First-principles data

1. MgCN2 (space group Pnma, no. 62): DFT (r2SCAN) bandgap pressure coefficient α_P 2.8 meV/GPa, calculated volume deformation potential of the band gap a_V -0.25 eV, calculated V(∂E_g^dir/∂V) -0.16 eV, bulk modulus of elasticity 89.3 GPa
2. MnGeN2 (space group Pna21): DFT (r2SCAN) bandgap pressure coefficient α_P 18.5 meV/GPa, calculated volume deformation potential of the band gap a_V -3.08 eV, calculated V(∂E_g^dir/∂V) -3.16 eV, logarithmic derivative of the magnetic moment with respect to volume 0.28, bulk modulus of elasticity 167 GPa
3. MgSb4Se7 (space group P-3m1, no. 164): r2SCAN+rVV10 bandgap pressure coefficient α_P -120 meV/GPa, calculated volume deformation potential of the band gap a_V 4.09 eV, calculated V(∂E_g^dir/∂V) 4.09 eV, bulk modulus of elasticity 34.0 GPa
4. BaAg2CuF6 (space group P21/c, no. 14): DFT (r2SCAN) bandgap pressure coefficient α_P 1.5 meV/GPa, calculated volume deformation potential of the band gap a_V -0.08 eV, logarithmic derivative of the magnetic moment with respect to volume 0.09, bulk modulus of elasticity 54.9 GPa
5. LaCu3Fe4O12 (space group Im-3): r2SCAN+U bandgap pressure coefficient α_P -4.1 meV/GPa, calculated volume deformation potential of the band gap a_V 0.85 eV, calculated V(∂E_g^dir/∂V) 1.03 eV, logarithmic derivative of the magnetic moment with respect to volume 0.12, bulk modulus of elasticity 206 GPa [experiment: bulk modulus 133 GPa (volume against hydrostatic pressure)]
6. Y6NbO12 (space group R-3, no. 148): DFT (r2SCAN) bandgap pressure coefficient α_P 2.9 meV/GPa, calculated volume deformation potential of the band gap a_V -0.47 eV, calculated V(∂E_g^dir/∂V) -0.28 eV, logarithmic derivative of the magnetic moment with respect to volume 0.15, bulk modulus of elasticity 162 GPa
7. Mn2O(PO4) (space group Pnma): r2SCAN+U bandgap pressure coefficient α_P -34.5 meV/GPa, calculated volume deformation potential of the band gap a_V 3.57 eV, calculated V(∂E_g^dir/∂V) 3.57 eV, logarithmic derivative of the magnetic moment with respect to volume 0.05, bulk modulus of elasticity 104 GPa
8. NaAlMo2O8 (space group C2/c, no. 15): DFT (r2SCAN) bandgap pressure coefficient α_P 8.1 meV/GPa, calculated volume deformation potential of the band gap a_V -0.31 eV, calculated V(∂E_g^dir/∂V) -0.33 eV, bulk modulus of elasticity 38.3 GPa